Calculated properties

SrIrF6 (Fm-3m) by r2SCAN and HSE06 (remark: has imaginary modes) → static dielectric constant 3.9
Al₂SiO₅ (Cmcm), lattice fixed to that of Al₂TiO₅ by PBEsol → static dielectric constant 18.6 [measured: unstrained Al2SiO5 (sillimanite, Pnma): static permittivity 4.8 (radio frequency)]
LiBGeO₄ (I4̄), (110) in-plane biaxial strain of +0.5% by PBEsol → static dielectric constant 6.6 [measured: unstrained LiBGeO4 (I-4): static permittivity 6.28 (polycrystal, 97% dense, Hakki-Coleman microwave resonator)]
In3GaAlP5 (Cm), at 4 GPa by r2SCAN → static dielectric constant 11.2